{"compound": "rhombohedral Ni₃C", "system": "+2% biaxial strain in the (10-10) plane", "method": "HSE", "mean atomic volume [Å³/atom]": 9.7}
{"compound": "NaCa₂C₆S₂", "space_group": "#160", "method": "r²SCAN", "mean atomic volume [Å³/atom]": 15.4}
{"compound": "BaNi3Co2O10", "space_group": "Cmcm", "method": "r²SCAN+U+rVV10", "mean atomic volume [Å³/atom]": 13.0}
{"compound": "HfZrPt₂AlBi", "space_group": "#82", "system": "+2% uniaxial strain along [001]", "method": "r²SCAN", "mean atomic volume [Å³/atom]": 21.4}
{"compound": "HfSnSe₂Te₂", "space_group": "#12", "system": "-1% biaxial strain in the (100) plane", "method": "HSE06+D3(BJ)", "mean atomic volume [Å³/atom]": 27.0}
{"compound": "WZn3As4", "space_group": "P-1", "method": "r²SCAN+rVV10", "mean atomic volume [Å³/atom]": 18.4}
{"compound": "Th₂AlSi₂", "space_group": "#71", "method": "r²SCAN", "mean atomic volume [Å³/atom]": 22.3}
{"compound": "Rh₂BiSbS₂", "space_group": "#4", "system": "2 + 2 superlattice", "method": "GGA-PBEsol", "mean atomic volume [Å³/atom]": 18.7}
{"compound": "Sb₉Te", "space_group": "#164", "method": "r²SCAN+D4", "mean atomic volume [Å³/atom]": 31.1}
{"compound": "Cd₂PAt", "space_group": "#122", "method": "SCAN", "mean atomic volume [Å³/atom]": 32.8}
{"compound": "MnRhAs", "space_group": "#189", "method": "r²SCAN", "mean atomic volume [Å³/atom]": 15.0, "lab value": "volume 15.02 Å³/atom (diffraction)"}
{"compound": "Ag24BiO4(PO4)7", "space_group": "I23", "method": "HSEsol", "mean atomic volume [Å³/atom]": 13.6}
{"compound": "Zr₂Fe₃Ru", "space_group": "#194", "method": "r²SCAN", "mean atomic volume [Å³/atom]": 15.4}
{"compound": "WPtCu", "space_group": "#129", "system": "-2% biaxial strain in the (110) plane", "method": "r²SCAN", "mean atomic volume [Å³/atom]": 14.0}
{"compound": "Cr0.75Ru0.25O2", "space_group": "P42/mnm", "system": "random alloy", "method": "r²SCAN+U", "mean atomic volume [Å³/atom]": 9.8}
{"compound": "ZrIn₂Zn", "space_group": "#139", "method": "GGA-PBEsol", "mean atomic volume [Å³/atom]": 20.1}